B11 TiAg [P4/nmm], +3% biaxial strain in the (001) plane by PBEsol -> lattice constant a 2.953 Å, lattice constant c 7.780 Å, density 7.621 g/cm³, mean distance to the nearest neighbour 2.826 Å, shortest distance from Ag to its first shell of neighbours 2.876 Å, longest distance from Ag to its first shell of neighbours 2.953 Å; vs expt.: unstrained TiAg (tP4, P4/nmm): a = 4.11 Å
copper silver iodide CuAgI<sub>2</sub> [P-4m2] by PBEsol -> bulk modulus 41 GPa
UFeSi2 [P21/m] by r2SCAN -> density 9.00 g/cm³, cohesive energy 5.31 eV/atom, states at Fermi level 0.22 per eV per atom
Sc-Ga compound ScGa [Cmcm] by PBEsol -> volume 19 Å³/atom; vs expt.: volume = 19.98 Å³/atom (diffraction)
europium scandium niobium boride EuScNbB<sub>6</sub> [P6mm] by r2SCAN -> largest atomic moment 6.67 μB, magnetisation 0.00 T, size of the spin polarisation at Fermi level 0.0 %, lead of parallel spins over the best other order -2 meV per magnetic atom
Rb2SnO3 [Cmc21] by PBE -> net magnetic moment 0.0 μB/atom
vanadium nickel antimonide V<sub>2</sub>Ni<sub>3</sub>Sb<sub>3</sub> [Imm2], double counting: fixed, kelvin: 600 by PBEsol+DMFT at 600 K with a fixed double counting -> magnetic ions' share of the states at the poorer edge of the gap by DMFT, taken as 0 if there is no gap or a wide band sets it 0.0 %
Ga2PAs [R-3m] by PBEsol -> density of states within about 0.2 eV of the Fermi level 0.462 states/eV per atom, mean Fermi velocity 8.395 10⁵ m/s
sulvanite-type Cu3TaS4 [P-43m] by r2SCAN -> energy above competing phases -64 meV/atom
YH2Cl [P21/m] by G0W0 from r2SCAN -> calculated excess of the least direct gap over the band gap by G0W0, before the exciton 0.03 eV
In<sub>2</sub>AlPAs<sub>2</sub> [I-4m2] by HSE06 -> calculated band gap 1.5 eV
lithium copper phosphide Li<sub>3</sub>Cu<sub>2</sub>P<sub>2</sub> [P3m1] by r2SCAN -> net magnetic moment 0.0 μB/atom
SrZn5 [P6/mmm] by r2SCAN -> resistivity from phonons at 300 K (in the basal plane) 18.32 μΩ cm, resistivity from phonons at 300 K (along c) 11.21 μΩ cm, electron-phonon coupling constant λ 0.485, electrons' mean free path at 300 K 8.973 nm
zinc aluminum zirconium nitride ZnAl<sub>3</sub>ZrN<sub>5</sub> [R3m] by r2SCAN+rVV10 with independent particles and HSE06's gap, where absorption reaches 1 per μm (remark: by direct transitions alone, 1.08 eV above the indirect gap) -> photon energy at which absorption reaches 1 per μm 3.56 eV
ordered Ga<sub>0.5</sub>Al<sub>0.5</sub>BN<sub>2</sub> [Amm2], +1% uniaxial strain along [100] by GW (G0W0 from PBE) -> calculated smallest direct gap 4.541 eV
Cd<sub>5</sub>S<sub>4</sub>Br<sub>2</sub> [P-4m2] by HSE06+D3 -> formation energy -0.8 eV/atom
NiMnF6 [R-3] by PBE+U -> density 3.76 g/cm³
InPS<sub>4</sub> [I-4] by r2SCAN+rVV10 -> calculated Kane energy of the transition across the least direct gap 1.16 eV, calculated height of the onset of absorption above the band gap 0.15 eV
SrZrB<sub>4</sub>C<sub>4</sub> [P4/m], Y<sub>Sr</sub>, 1 in 4 by LDA -> density of states within about 0.4 eV of the Fermi level 0.129 states/eV per atom
(001)-oriented La<sub>2</sub>CO<sub>2</sub> surface [C2/m] by r2SCAN+rVV10 -> surface energy 1.0 J/m2
MnP-type vanadium arsenide [Pnma] by PBEsol -> density 7.11 g/cm³, states at Fermi level 0.46 per eV per atom; vs expt.: density = 6.28 g/cm³
ordered Sc<sub>0.5</sub>Al<sub>0.5</sub>N [P4/nmm], +0.8% biaxial strain in the (001) plane by PBEsol -> volume 10 Å³/atom
beryllium molybdate [I-4] by optB86b-vdW (remark: doubtful) -> hole mass (harmonic mean over directions) 2.426 m_e
lithium titanium carbide Li<sub>3</sub>Ti<sub>4</sub>C [R-3m] by PBEsol -> volume 16 Å³/atom